Simulation summary

HSE06 gives a random solid solution of SrₓCa₁₋ₓWO₄ (x = 0.35) [I4₁/a, no. 88] an Ec(k ≈ (0.36, 0.54, 0)) − E_VBM of 6.04 eV. HSE06+SOC predicts that electrons in Cd3ZnSe4 [P-43m] has an absolute Seebeck coefficient S(T = 600 K) at doping level N = 1e+18 cm⁻³ of -314 uV/K and an absolute Seebeck coefficient S(T = 600 K) at doping level N = 1e+19 cm⁻³ of -138 uV/K. r2SCAN gives YMgSi₂ [I4₁/amd, no. 141] a reflectance at 450 nm of 50 %, a reflectance at 550 nm of 51 %, a reflectance at 633 nm of 52 % and a reflectance at 650 nm of 52 %. HISS predicts that Ti₂AlC [R3̄m, no. 166] ((112̄0) in-plane biaxial strain of -1.5%) (remark: without LO-TO splitting) has an ω_max(Γ) of 711 cm^-1. HSE06+BSE predicts that BaCF [C2/m, no. 12] (applied [100]–[010] shear of +3%) has an Eb (lowest direct exciton) of 1.306 eV and a real part of the complex refractive index at 589 nm with excitonic effects of 1.830. rev-vdW-DF2 gives C₂H₃CuClN [P2₁/m, no. 11] (cell parameters taken from C₂H₃AuClN) a 50th-percentile optical transition energy of 7.750 eV. r2SCAN+U predicts that double perovskite Sr₂NiTeO₆ [C2/m, no. 12] has a ⟨μ_spin(Ni)⟩ including induced moments of 2 Bohr magnetons. r2SCAN gives the (010) surface of Ca4PdGa3 [Pmm2] (ending in Ca2Ga2 over Ca2PdGa and, on the other side, ending in Ca2PdGa over Ca2Ga2) an avg. surface energy γs of 0.92 J/m^2 and an isotropic part of the mean tensile surface stress of 0.4 N/m. PET-MAD-S 1.6 (machine-learned potential) gives YRh₄P₃ [P4/mmm, no. 123] a mean atomic volume of 15.0 Å³/atom. r2SCAN predicts that IrPtSn₂ [Pmma, no. 51] has a worst-axis ρ0λ of 16.0 ×10⁻¹⁶ Ω m². r2SCAN predicts that Ca3RuO6 [R-3] (at 300 K) has a median phonon MFP for thermal transport of 49 nm, a median group velocity of heat-carrying phonons of 3.2 km/s and a median relaxation time of heat-carrying phonons of 13 ps. HSE06 gives a Cl substitutional on O in calcium metavanadate (CaV₂O₆) [C2/m, no. 12] (Wyck. 4i, x/a = 0.09, y/b = 0, z/c = 0.73) a (1+/0) thermodynamic transition level above the valence band edge of 2.19 eV and a (1+/0) thermodynamic transition level below the conduction band edge of 2.31 eV. r2SCAN+rVV10 gives Ba6AuN2 [C2/m] a cohesive energy of 3.51 eV atom⁻¹ and a density ρ of 5.00 g/cm3. DD-r2SCANH with spin-orbit coupling predicts that beta-selenious anhydride has a theoretical bandgap energy of 6.22 eV. r2SCAN gives BaLa₂TeO₇ [P2₁/c, no. 14] a mean atomic volume of 14.8 Å³/atom. HLE17 predicts that LuTiNO₂ [I2₁2₁2₁, no. 24] has a theoretical minimum vertical band gap of 1.711 eV. DD-RSH-CAM predicts that a Tb substitutional on Ag in CsAgHfTe₃ [P2₁/m, no. 11] (remark: further charges may be stable; 4f levels left out) has a (2+/1+) thermodynamic transition level above the valence band edge of 0.54 eV and a (2+/1+) thermodynamic transition level below the conduction band edge of 0.42 eV. HSE06 gives an In-site vacancy adjacent to a C substitutional on P in cubic indium monophosphide [F4̄3m, no. 216] (remark: C_P–v_In can rearrange into a lower defect) a metastable (1-/2-) thermodynamic transition level above the valence band edge of 1.01 eV, a metastable (1-/2-) thermodynamic transition level below the conduction band edge of 0.34 eV, a metastable (2-/3-) thermodynamic transition level above the valence band edge of 0.88 eV and a metastable (2-/3-) thermodynamic transition level below the conduction band edge of 0.48 eV. r2SCAN+rVV10 predicts that NaLiNi₃Ga₅ [P4/nmm, no. 129] has a density ρ of 6.71 g/cm3, an E_compound − E_competing phases of 90 meV per atom, a cohesive energy of 3.55 eV atom⁻¹ and an electronic density of states at the Fermi level N(EF) of 0.35 per eV per atom. DD-RSH-CAM gives a Ta self-interstitial in Mg₂TaN₃ [C2/m, no. 12] (remark: further charges may be stable) a (5+/4+) thermodynamic transition level above the valence band edge of 2.34 eV, a (5+/4+) thermodynamic transition level below the conduction band edge of 0.06 eV, a (4+/3+) thermodynamic transition level above the valence band edge of 2.36 eV, a (4+/3+) thermodynamic transition level below the conduction band edge of 0.04 eV, a (3+/2+) thermodynamic transition level above the valence band edge of 2.37 eV and a (3+/2+) thermodynamic transition level below the conduction band edge of 0.02 eV. AMSET without the carriers' screening of phonons (r2SCAN's bands fitted to HSE06's, with spin-orbit coupling) predicts that pyrite-type CdSe₂ has an AMSET hole drift mobility at T = 600 K of 21 cm2/V·s, an AMSET power factor S²σ at optimal hole doping at 600 K of 21.0 μW/(cm K²), a Seebeck coefficient calculated with AMSET at 600 K and a hole concentration of 10¹⁹ cm⁻³ of 430 uV/K, a p-type zT_max at 600 K for an assumed κ_lat of 0.75, a second-best-axis μp at 600 K computed with AMSET of 21 cm2/V·s and a Fröhlich scattering rate for holes in the pristine material at 600 K of 167.8 per ps. r2SCAN predicts that DyCo₂In [Pmma, no. 51] has a plasma frequency ωp of 2.66 eV, an rms Fermi velocity ⟨v_F²⟩^(1/2) of 3.01 ×10⁵ m/s, a ρλ of 22.5 ×10⁻¹⁶ Ω m², a plasma frequency along the direction where it is lowest of 1.36 eV, a maximum plasma frequency of 3.50 eV and a ρ0λ along the best axis of 14.6 ×10⁻¹⁶ Ω m². r2SCAN gives calcium diamide (Ca(NH₂)₂) [P2₁/c, no. 14] a calcium electric field gradient (Vzz) of -1.60 ×10²¹ V/m², a (Vxx − Vyy)/Vzz at the Ca site of 0.08, a modulus of the calcium nuclear quadrupole coupling e²Qq/h of 1.58 MHz and a frequency of the uppermost Ca NQR line of 0.339 MHz. r2SCAN+U gives Cr₂TcAsO₆ [P1, no. 1] a dNN(As–O) of 1.80 Å, a dNN(Tc–O) of 1.90 Å and a dNN(Cr–O) of 1.95 Å. r2SCAN+rVV10 gives a tin(100)/zirconium diselenide (0001) stack a shortest interatomic distance across the interface of 3.18 Å and an interface dipole Δ of -1.10 eV. PBEsol predicts that AgLaCu [P4/nmm] (remark: without LO-TO splitting) has an ω_max(Γ) of 151 cm^-1. r2SCAN gives lithium chloride (LiCl) [P6₃/mmc, no. 194] a theoretical bandgap energy of 7.24 eV. Measurements on LiCl (Fm-3m) find a band gap of 9.4 eV. r2SCAN+D4 predicts that Hf₂Al₄C₅ [R3̄m, no. 166] has a compression modulus of 201 GPa. r2SCAN gives Ti₃Ta₂Al₂ [R3̄m, no. 166] a modulus of the aluminum nuclear quadrupole coupling e²Qq/h of 1.92 MHz and a frequency of the uppermost Al NQR line of 0.577 MHz. HSE06 gives cesium metatantalate (CsTaO₃) [C2/m, no. 12] a mean atomic volume of 17.9 Å³/atom. r2SCAN+rVV10 predicts that amorphous C74H26 at 2.023 g/cm³ (remark: a learned potential made the glass) has a p of 4.9 GPa. r2SCAN+rVV10 with HSE06 band edges gives a F substitutional on S in ordered SrSe₀.₇₅S₀.₂₅ [P4/mmm, no. 123] (at the allowed chemical potentials that minimize its formation energy) (remark: further charges may be stable) a formation energy E_f of the defect with charge +1 for a Fermi level at the top of the valence band of -1.75 eV and a formation energy E_f of the defect with charge -1 for a Fermi level at the top of the valence band of 4.71 eV.